formula  symmetry  system  functional  remark  result  experimental value
Al6Ni6La  Immm, no. 71  -  r2SCAN  -  formation energy -0.5 eV per atom  -
RhCdRbF6  Imma, no. 74  -  r2SCAN  -  mean electron effective mass 2.00 electron masses  -
CoWP  P21/m, no. 11  -  r2SCAN  -  unscreened plasma energy of free electrons 1.87 eV; least unscreened plasma energy over polarisations 1.52 eV; sunlight absorbed by an opaque piece 45 %; daylight through a 10 nm film 19 %; width of hyperbolic range 0.00 eV; mean interband ε2 from 800 to 2500 nm 40  -
AlInCr4C2  P-6m2, no. 187  -  r2SCAN  -  site moments (In) -0.09 μB; site moments (Al) 0.10 μB  -
Pd4SrBaSi2  P-6m2, no. 187  -  r2SCAN  -  shear modulus 23.1 GPa; Young's modulus 62.8 GPa; Poisson ratio 0.36; density 6.71 g/cm³; hydrostatic bulk modulus 72.5 GPa; universal anisotropy index 0.67  -
InZn4Ag4  I4/mmm, no. 139  -  r2SCAN  -  field gradient Vzz (In) 3.39 ×10²¹ V/m²; field gradient's asymmetry (In) 0.00; quadrupole coupling size (In) 63.2 MHz; highest NQR line (In) 10.5 MHz  -
Al3MnN4  P-4m2, no. 115  -  r2SCAN  -  formation energy -1.3 eV per atom  -
RhTa2Hf2  I4/mmm, no. 139  -  r2SCAN  metallic, and in good metals electrons carry most of the heat  bulk over shear modulus 2.68; longitudinal sound speed 4.16 km/s; transverse sound speed 2.08 km/s; mean sound speed 2.33 km/s; Debye temperature 263 K; minimum lattice thermal conductivity 0.67 W/(m K)  -
15R-zinc sulphide  -  ε_[1-100] = -4.5%, uniaxial  r2SCAN  -  computed band gap 2.6 eV  unstrained ZnS (phase not stated): band gap = 3.68 eV (bulk, approximate value)
Bi2O5P  C2/c, no. 15  -  r2SCAN  -  highest phonon frequency 1112 cm-1; highest longitudinal phonon frequency at gamma 1112 cm-1; mean phonon frequency 380 cm-1; Debye temperature of the mean phonon frequency 729 K; widest phonon gap 294 cm-1; zero point energy 70.6 meV/atom  -
YB  Cmcm  -  r2SCAN+rVV10  -  volume 18 Å³ per atom  -
SrO2  C2/c  holes  r2SCAN+SOC  -  Seebeck coefficient at 600 K (doping 1e+18 per cm³) 868 μV/K; Seebeck coefficient at 600 K (doping 1e+19 per cm³) 670 μV/K; Seebeck coefficient at 600 K (doping 1e+20 per cm³) 471 μV/K; Seebeck coefficient at 600 K (doping 1e+21 per cm³) 274 μV/K  -
ScBi3O6  R-3, no. 148  Bi vacancy defect, in the growth regime where the defect forms most readily  r2SCAN with HSE06 band edges  -  formation energy with Fermi level in mid gap 0.47 eV  -
InMnPd2  P4/mmm, no. 123  -  r2SCAN  -  electrons per atom (filled shells, In 5p) 2.4; band centre from the Fermi level (filled shells, In 5p) -3.60 eV  -
UCdPb2O8  Pmmm, no. 47  -  r2SCAN  -  bulk modulus 132 GPa  -
Bi4Ge3O12(100)/AlGa3N4(010) [wurtzite (11-20)]  -  -  r2SCAN+rVV10  -  work of separation 1.51 J/m²; shortest distance across 1.79 Å  -
Rb3PuO4(OH)2·H2O  P21/c, no. 14  -  r2SCAN+U  -  mean Bader charge (Rb) 0.88 e; mean Bader charge (Pu) 2.74 e; mean Bader charge (O) -1.11 e; mean Bader charge (H) 0.59 e  -
Zn3W gate on amorphous Al2O3  -  -  r2SCAN with HSE06 band edges  a learned potential made the glass; doubtful  hole barrier 4.457 eV  -
AmKSiSe4  P21, no. 4  -  r2SCAN+rVV10  -  field gradient Vzz (K) 0.91 ×10²¹ V/m²; field gradient's asymmetry (K) 0.41; quadrupole coupling size (K) 1.33 MHz; highest NQR line (K) 0.683 MHz; field gradient Vzz (Si) -0.70 ×10²¹ V/m²; field gradient's asymmetry (Si) 0.65  -
pyrite-type SnO2  Pa-3  -  DD-RSH-CAM  -  computed smallest direct gap 3.849 eV  SnO2 (P42/mnm): band gap = 3.6 eV (300 K, optical)
Cu2Ca3SrO6  Cm, no. 8  -  r2SCAN  -  nearest neighbours (Cu–O) 1.91 Å; nearest neighbours (Ca–O) 2.34 Å; nearest neighbours (Sr–O) 2.40 Å  -
Sn2CuZr6  P-62m, no. 189  compare: mixture  BEEF-vdW against the same mixture relaxed again  -  energy in BEEF-vdW above the mixture of its competing phases 29 meV per atom  -
Zn4SeS3  R3m  electrons  HSE06+SOC  -  Seebeck coefficient at 300 K (doping 1e+18 per cm³) -279 μV/K; Seebeck coefficient at 300 K (doping 1e+19 per cm³) -111 μV/K; Seebeck coefficient at 300 K (doping 1e+20 per cm³) -28 μV/K  -
3R β-CuSCN  R3m  Mg on Cu's site, in equilibrium with the phases into which the crystal would decompose  r2SCAN with HSE06 band edges  further charges may be stable  formation energy with Fermi level in mid gap 1.37 eV  -